Calculations on RbNaBe2F6 (space group Immm) with r2SCAN yield a density of 2.77 g/cm³ and a cohesive energy of 4.80 eV/atom.
Calculations on Na3AgIn4S8 (space group R-3m) with PBE yield a volume of 21 Å³/atom.
Calculations on LaMn2TaO6 (space group P42/n) with r2SCAN yield a density of 7.08 g/cm³, an energy above competing phases of 13 meV/atom and a cohesive energy of 6.40 eV/atom.
With SevenNet-l3i5 (machine-learned potential), we obtain for paraelectric lithium tantalate (uniaxially strained by -2.25% along [1-100], zero transverse strain) a lowest optical phonon at the zone centre (negative if imaginary) of -164.3 cm⁻¹.
With r2SCAN, we obtain for BaBe2(BO3)2 (space group C2) a net moment of 0.0 μB/atom.
With r2SCAN, we obtain for RbHClF (space group R3m) a volume of 27 Å³/atom.
With strained cells' levels (r2SCAN, without spin-orbit coupling), we obtain for ordered Cd0.5Zn0.5Te (space group P-4m2) (temperature: 300, bands: hse06, carriers: electrons, doping: 19) an electrons' deformation potential of 6.1 eV.
When FeAl2O4 (spinel, Fd-3m) is measured, the density is 4.21 g/cm³. With r2SCAN, we obtain for iron aluminate (space group I41/amd) a density of 4.29 g/cm³ and a cohesive energy of 6.04 eV/atom.
With vdW-DF3-opt2, we obtain for LiLaO (space group P4/nmm) a volume of 17 Å³/atom.
With PBEsol, we obtain for NbSiC2 (space group P3m1) (remark: doubtful) a phonon-limited resistivity at 300 K of 107 μΩ cm.
With vdW-DF2, we obtain for a 2D form of NiClI a largest spin moment on one atom of 1.385 μB.
With PBEsol, we obtain for ordered Sc0.5In0.5N (space group P3m1) (+3.6% (0001) biaxial strain) an elastic constant C33 of 172.6 GPa, an elastic constant C44 of 95.97 GPa, a mean in-plane stress, positive in tension of -5.013 GPa, a Poisson's ratio (Hill average) of 0.344, a longitudinal speed of sound in a polycrystal of 6.387 km/s and a transverse speed of sound in a polycrystal of 3.114 km/s.
Calculations on ferroelectric lithium niobate (pressurized to 3 GPa) with PBEsol (remark: doubtful) yield a hole mass (harmonic mean over directions) of 1.775 m_e.
With HSE06, we obtain for Cs2LiInF6 (space group Fm-3m) a volume of 17 Å³/atom.
With PBE, we obtain for the (110) face of ZrVC2 (space group P4/mmm) (8.9 Å thin film) a work function of 3.5 eV.
As measured, AlAsO4 (P3121) has a volume of 13.63 Å³/atom (293 K, diffraction). Calculations on alarsite (aluminum arsenate) with r2SCAN yield a volume of 14 Å³/atom.
Calculations on a sheet of Ge2SSe (space group Pmc21) (2 layers) with LDA yield a cleavage energy of 0.5 J/m2.
Calculations on H_i in AgZnAl (space group Pnma) with r2SCAN yield a binding energy of one added H atom of -1.14 eV, a volume that one added H atom takes up of 8.8 Å³ and a change of the cell's net moment with one H atom added of 0.00 μB.
Calculations on ordered Cs0.5RbLi1.5Sb (space group R-3m) (temperature: 300) with Boltzmann equation in PET-MAD, on a structure that the potential relaxed and DFT didn't yield a mean lattice thermal conductivity at 300 K by the Boltzmann equation in a learned potential of 0.80 W/(m K), a lattice thermal conductivity in its best direction at 300 K by the Boltzmann equation in a learned potential of 0.95 W/(m K), a lattice thermal conductivity in its worst direction at 300 K by the Boltzmann equation in a learned potential of 0.52 W/(m K), a ratio of the best direction's lattice thermal conductivity to the worst's at 300 K by the Boltzmann equation in a learned potential of 1.82, a mean lattice thermal conductivity with one isotope of each element at 300 K by the Boltzmann equation in a learned potential of 0.84 W/(m K) and a mean width of the phonons, as a share of their frequency, at 300 K by the Boltzmann equation in a learned potential of 5.7 %.
Calculations on NaHSO4·H2O (space group Cc) with r2SCAN yield a static permittivity of 5.
With r2SCAN, we obtain for vacancy-ordered double perovskite rubidium hexachlorotitanate (remark: doubtful) a hole mass (harmonic mean over directions) of 1.585 m_e.
Calculations on O3-NaScO2 with PBEsol yield an elastic constant C33 of 177.6 GPa, an elastic constant C44 of 51.65 GPa, a Poisson's ratio (Hill average) of 0.223, a longitudinal speed of sound in a polycrystal of 7.713 km/s, a transverse speed of sound in a polycrystal of 4.603 km/s and an elastic Debye temperature of 670.2 K.
With PBE+D3(BJ), we obtain for a sheet of PtSSe (two layers, turned 180°, Se over Se) a binding energy of the two layers of 0.505 J/m².
Experimentally, Al2O3 (amorphous) has a surface electron affinity of 3 eV. Calculations on the (11-20) face of alumina (space group R-3) (7.3 Å thin film) with PBE yield a surface electron affinity of 3.7 eV.